LiSiON in Pca21, orthorhombic was studied in DD-r2SCANH, where its theoretical band gap equals 8.81 eV.
Within HSE06 hybrid DFT, In3BP2As2 in Pmm2 is found to have a theoretical band gap of 0.60 eV.
Rb2Po2O5 in Pba2 was studied in r2SCAN meta-GGA, where its theoretical band gap equals 1.79 eV.
Within HSE06 hybrid DFT, K2HgO2 (potassium mercury oxide) in I4/mmm, tetragonal is found to have a theoretical band gap of 3.37 eV.
Within HSE06 hybrid DFT, ZnSiO3 ilmenite is found to have a theoretical band gap of 6.06 eV.
Within DD-r2SCANH with spin-orbit coupling, BaMg2Br6 (barium magnesium bromide) in P-31m, trigonal is found to have a theoretical band gap of 7.12 eV.
Experiment gives LiYF4 (I41/a) a band gap of 10.48 eV. LiYF4 (lithium yttrium fluoride) in I41/a, tetragonal was studied in r2SCAN meta-GGA, where its theoretical band gap equals 8.92 eV.
Within HSE06@PBE, AlTaO4 (aluminum tantalum oxide) in P2/c, monoclinic is found to have a theoretical band gap of 5.54 eV.
As measured, In0.5Ga0.5N (alloy, wurtzite, P63mc) has a band gap of 1.75 eV (film, 295 K, optical absorption). Within DFT (PBE), InGaN2 (indium gallium nitride) in P-4m2, tetragonal (-1% biaxial strain in the (110) plane) is found to have a theoretical band gap of 0.19 eV.
Within r2SCAN meta-GGA, RbCuF4 (rubidium copper fluoride) in I4/mcm, tetragonal (no spin) is found to have a theoretical band gap of 2.08 eV.
Within r2SCAN+rVV10, Li5Zn2Si2 (lithium zinc silicide) in P-3m1, trigonal is found to have a theoretical band gap of 0.00 eV.
Within DFT (PBEsol), B2 RhAl in Pm-3m, cubic (-1% uniaxial strain along [111]) is found to have a theoretical band gap of 0.00 eV.